Compound; Space group; Case; Method; Remark; Result; experimental value
tetragonal Ba2RhIr3Sn4; P-4m2, No. 115; -; r2SCAN; metallic, and in good metals electrons carry most of the heat; "B/G ratio 3.62; longitudinal wave velocity 3.70 km s⁻¹; shear sound velocity 1.66 km s⁻¹; Debye-averaged speed of sound 1.87 km s⁻¹; T_Debye 195 K; minimal lattice thermal conductivity (k_min) 0.48 W/mK"; -
SrPu(PO4)2; C2/m; -; r2SCAN+U; -; "mean Bader atomic volume of strontium 17.7 Å3; mean Bader atomic volume of plutonium 16.4 Å3; mean Bader atomic volume of phosphorus 2.8 Å3; mean Bader atomic volume of oxygen 16.2 Å3"; -
C10H10LiNO3; C2; holes; r2SCAN + spin-orbit coupling; The holes are so heavy that they may hop rather than move in bands, which the calculation assumes; "max. power factor/τ (T = 300 K) 2.4 ×10¹⁰ W/(m K² s); max. power factor/τ (T = 600 K) 2.7 ×10¹⁰ W/(m K² s); max. power factor/τ (T = 900 K) 2.4 ×10¹⁰ W/(m K² s)"; -
LaYAu2Ge2; P3m1; -; r2SCAN; -; g(EF) 0.16 per eV per atom; -
TbHg(100) (Pm-3m) contact to InN(11-20) (P63mc), lattice match 2; -; -; r2SCAN+rVV10 with HSE06 band edges; "this method failed a lab check: a barrier's change between two metals on one substrate; 4f levels left out"; "barrier height ΦBn -0.822 eV; barrier height ΦBp 1.51 eV"; -
NpP; Fm-3m; -; PBEsol; -; electrical resistivity at 300 K 24 micro-ohm cm; -
orthorhombic TaFe3Ni2; Fmm2, No. 42; -; r2SCAN; -; mean atomic volume 13 Å³/atom; -
NaLi2LaAs2; P-3m1; -; HSE06; -; calculated electronic band gap 1.0 eV; -
trigonal YInSnBr6; P312, No. 149; -; HSE06; -; calculated electronic band gap 3.4 eV; -
CsCl-type IrGa; -; -; r2SCAN; -; g(EF) 0.26 per eV per atom; -
orthorhombic Tl2AsF5; Cmcm, No. 63; -; r2SCAN+rVV10; -; "ΔE_hull 0.0 meV/atom; cohesive energy (E_coh) 3.64 eV per atom; mass density 7.06 g/cm^3; formation energy E_f calculated with spin–orbit coupling (SOC) -2.066 eV per atom"; -
(11-20) rhombohedral CsLaTe2 surface; R-3m, No. 166; film thickness 4.7 Å; HSE06; -; "average nearest-neighbor distance 3.276 Å; slab thickness between the outermost nuclei 2.883 Å; minimum distance between any two atoms 3.074 Å"; -
HfSSe/MoSeTe bilayer; -; -; r2SCAN+rVV10 with HSE06 band edges; unreliable, as it has next to no gap; barrier height for electrons going from MoSeTe to HfSSe -1.28 eV; -
hexagonal Hf3RhPd2Al3; P-62m, No. 189; -; r2SCAN; -; "distance between the nearest palladium and aluminum atoms 2.54 Å; distance between the nearest rhodium and aluminum atoms 2.61 Å; distance between the nearest hafnium and rhodium atoms 2.72 Å"; -
trigonal BiSb2Se5; P-3m1, No. 164; -; r2SCAN+rVV10; -; heat of formation -0.3 eV per atom; -
C2/m Al2O3(100) on I-42d CuBS2(110); -; -; r2SCAN+rVV10 with HSE06 band edges; -; "barrier height for holes going from Al2O3 to CuBS2 -1.64 eV; barrier height for electrons going from CuBS2 to Al2O3 2.26 eV"; -
cubic ZnRh2Se4; Fd-3m, No. 227; -; HSE06; -; "calculated smallest direct gap 1.51 eV; bandgap calculated with spin–orbit coupling (SOC) 1.27 eV"; -
triclinic Tl5NpS5; P-1, No. 2; -; r2SCAN+rVV10 shifted to the HSE06 gap; -; "refractive index at 589 nm for light polarized almost perpendicular to the bc plane 3.41; index of refraction at 589 nm along a principal axis tilted 8° from b 3.50; index of refraction at 589 nm almost perpendicular to the ab-plane 3.98"; -
monoclinic Li2MnUCl8; P2/m, No. 10; -; r2SCAN+U+rVV10; -; heat of formation -1.9 eV per atom; -
monoclinic Pr2Te4O11; C2/c, No. 15; -; PBEsol; -; mean atomic volume 15 Å³/atom; volume 15.30 Å³/atom (diffraction)
(101) tetragonal TbPd2Si2 surface; I4/mmm, No. 139; terminated by Pd over Si; r2SCAN; -; electron work function 4.9 eV; -
trigonal PbSi4C; P3m1, No. 156; -; HSE06; doubtful: it includes the strain energy of another functional's geometry; heat of formation 0.3 eV per atom; -
Gd(NO3)(OH)2; P21; -; vdW-DF2; -; "a 6.497 Å; lattice constant b 3.810 Å; lattice parameter c 7.903 Å; unit cell parameter beta 96.65 °"; -
(110) cubic FeCo3Al4 surface; Im-3m, No. 229; nonmagnetic calculation; r2SCAN; -; surface formation energy 2.7 J/m2; -